DFT results

Compound, Space group, Case, Functional, Calculated electronic band gap [eV], measured
CdZnSeTe, R3m, -, DFT-LDA, 0.00, -
Sr3(AsO4)2, R-3m, -, evGW0, 7.67, -
Al3N2P, P3m1, on the lattice of Ga3N2P, DFT (PBEsol), 0.00, -
In3NbTe4, I-43m, -, HSE06 hybrid DFT, 1.50, -
TlNi2S2, I4/mmm, -, DFT (PBE), 0.00, "band gap 0 eV (a metal, no gap)"
alpha-lithium gallate, -, -, HSE06 hybrid DFT, 5.95, "LiGaO2 (Pna21): band gap 5.6 eV (powder, optical band gap)"
CdZnO2, P3m1, -, HSE06 hybrid DFT, 1.47, -
half-Heusler TiPdSn, F-43m, -, HSE06 hybrid DFT, 0.74, -
dipotassium oxide, Pnma, start: r²SCAN, GW (G₀W₀@r2SCAN), 4.54, -
LiH2N, Fddd, -, HSE06@PBE, 4.76, -
KTlH2S2, I4/m, -, r2SCAN meta-GGA, 2.38, -
KCrSbO6, P2/c, -, r2SCAN meta-GGA, 2.24, -
silver tantalate, P4/mbm, -, r2SCANh, 2.95, -
CsLi2TaS4, Ama2, start: r²SCAN, GW (G₀W₀@r2SCAN), 4.83, -
Cs2Pb2Sn2O7, P-3, -, PBE0@PBE, 4.72, -
TlAgCdSe2, P2/m, -, HSE06 hybrid DFT, 0.94, -
LuO, Fm-3m, -, r2SCAN meta-GGA, 0.00, -
GaBP2, P3m1, "(0001) in-plane biaxial strain of +2%, no out-of-plane cell relaxation", DFT (PBE), 0.51, -
Pb2OF2, P42/nmc, -, HSE06 hybrid DFT, 3.75, -
antimony(III) chloride, P63/m, -, r2SCAN meta-GGA, 2.96, -
FeCrO2(OH)2, P21, -, r2SCAN+U, 2.22, -
In3AlP2As2, Cm, ε_biax = -2% in the (001) plane, DFT (PBEsol), 0.59, -
NbTaCo6, P-6m2, -, PW91, 0.00, -
Mg4Sb2O9, P-3c1, -, HSE06 hybrid DFT, 4.82, -